Computed values

r2SCAN+U predicts that CdAu2O4 [I41/amd] has a volume of 15.7 Å^3/atom.

r2SCAN gives monoclinic Sc6Bi3As2Te [C2/m] a volume of 24.5 Å^3/atom.

HSE06 predicts that monoclinic K2FeGe3Se8 [P21] has a volume of 31.0 Å^3/atom. Measurements on K2FeGe3Se8 (P21) find a volume of 28.22 Å³/atom (153 K, diffraction).

r2SCAN predicts that trigonal LiAgGeF6 [P-31c] has a volume of 13.0 Å^3/atom.

PBEsol gives hexagonal CaHgPH [P63mc] a volume of 18.4 Å^3/atom.

r2SCAN predicts that monoclinic Ru2As3Bi [Pm] has a volume of 18.7 Å^3/atom.

r2SCAN+rVV10 predicts that K8Br5Cl3 [R-3m] has a volume of 33.2 Å^3/atom.

r2SCAN gives SnSi3 [Cm] a volume of 22.2 Å^3/atom.

PET-OMat-S (machine-learned potential) predicts that V3Mn2ReCo3Pt3 [P-1] (+1.5% biaxial strain in the (100) plane) has a volume of 13.2 Å^3/atom.

r2SCANh predicts that Tl3TaO4 [P63/m] has a volume of 24.6 Å^3/atom.

LAK gives hexagonal Rb2AgAuTe2 [P-6m2] a volume of 35.8 Å^3/atom.

r2SCAN predicts that TiSiC2 [Pmc21] has a volume of 11.5 Å^3/atom.

MACE-MPA-0 (machine-learned potential) predicts that TiRh2Al [Fm-3m] has a volume of 14.2 Å^3/atom.

r2SCAN+rVV10 predicts that hexagonal LaZn3Sb3 [P63/mmc] has a volume of 27.0 Å^3/atom.

rev-vdW-DF2 gives cubic Mg2LaAg [F-43m] a volume of 25.0 Å^3/atom.

r2SCAN gives orthorhombic YCoAl2 [Cmcm] a volume of 17.7 Å^3/atom.

r2SCAN+U+rVV10 predicts that trigonal CsMnScCl6 [P312] has a volume of 31.6 Å^3/atom.

r2SCAN predicts that trigonal Ba6NiCu [P-31c] has a volume of 50.4 Å^3/atom.

r2SCAN predicts that Ca2LaPt2 [P21/m] has a volume of 27.8 Å^3/atom.

rVV10 gives CaMgAsCl [R-3m] a volume of 24.7 Å^3/atom.

r2SCAN predicts that cubic Ba2IrPtZn6 [Fm-3m] has a volume of 23.2 Å^3/atom.

r2SCAN+rVV10 gives trigonal NaCrPo2 [P-3m1] a volume of 28.4 Å^3/atom.

HSE06 gives Ba2LaTaO6 [C2/m] a volume of 16.1 Å^3/atom.

sX-LDA gives trigonal Be3Hg2ZnS6 [P3m1] (-3.6% biaxial strain in the (0001) plane) a volume of 17.4 Å^3/atom.